- tetragonal DyRuAsO (#129): DFT (PBEsol) density of states within about 0.2 eV of the Fermi level 2.036 states/eV per atom, spin polarisation near the Fermi level -87.59 %, largest spin moment on one atom 4.737 μB; vs expt.: DyRuAsO (Pmmn): ordered moment = 7.6 μB (polycrystal, for Dy, 1.5 K, neutron powder diffraction)
- Nb5Cr (Cmmm), at 20 GPa: WC density of states within about 0.2 eV of the Fermi level 1.144 states/eV per atom
- tetragonal MgPd5Al4 (#123), biaxial ε∥ = -2%, (100) plane: DFT-LDA density of states within about 0.2 eV of the Fermi level 0.337 states/eV per atom
- CsCl-type NiMn, [111] axis strained uniaxially by +3%: r2SCAN+SOC density of states within about 0.2 eV of the Fermi level 0.530 states/eV per atom, largest spin moment on one atom 3.872 μB, largest orbital moment on one atom, in size 0.048 μB
- NbO2 (Fmm2): rVV10 density of states within about 0.2 eV of the Fermi level 0.549 states/eV per atom, mean Fermi velocity 2.522 10⁵ m/s
- Pd2AuBi4 (R-3m), at 3 GPa: LAK density of states within about 0.2 eV of the Fermi level 0.351 states/eV per atom
- cubic Ba2CoMoO6 (#225): DFT (r2SCAN) density of states within about 0.2 eV of the Fermi level 0.465 states/eV per atom, spin polarisation near the Fermi level -100 %, largest spin moment on one atom 2.713 μB; vs expt.: ordered moment = 2 μB (for Co, 4 K, neutron diffraction)
- CaNiSi3 (I4mm): hybrid DFT (HSE06) density of states within about 0.2 eV of the Fermi level 0.241 states/eV per atom